compound; symmetry; case; theory; magnetization M [Bohr magnetons per atom]; experiment
orthorhombic GdZnInTe3; Cmcm; -; r²SCAN+rVV10; 0.0; -
orthorhombic iron monoboride; Cmcm; -1.2% isotropic strain within the (001) plane; r²SCAN; 0.9; unstrained FeB (Pnma): saturation moment per atom = 0.549 μB (powder, magnetometry)
BePtSe3; P63/mmc; -; r²SCAN+rVV10; 0.0; -
monoclinic Pd6PtAg2; C2/m; -; r²SCAN; 0.2; -
rhombohedral Na3SbTe3; R3c; -; r²SCAN+rVV10; 0.0; -
Cu9O2(PO4)4(OH)2; P-1; -; r²SCAN+U; 0.0; -
orthorhombic ZnBe3Se4; Pmn21; -; r²SCAN; 0.0; -
orthorhombic BaTi2F11; Ima2; -; r²SCAN; 0.1; -
hexagonal Ta2Mn3Ge; P63/mmc; -; r²SCAN; 0.0; -
rhombohedral Sc3Fe7Cu2; R-3m; -; r²SCAN; 1.2; -
tetragonal Hf2Ir2Co2InPb; P-4m2; -; r²SCAN; 0.4; -
orthorhombic ScUS3; Cmcm; -; r²SCAN; 0.0; -
orthorhombic Sc6MgIr5; Immm; -; r²SCAN; 0.0; -
rhombohedral ScInSe2; R-3m; -; r²SCAN; 0.0; -
orthorhombic Mn2O(PO4); Pnma; -; r²SCAN+U; 1.1; -
tetragonal TiNi4Al5; P4/mmm; (110)-oriented surface, 4.0 Å thin film; r²SCAN+rVV10; 0.1; -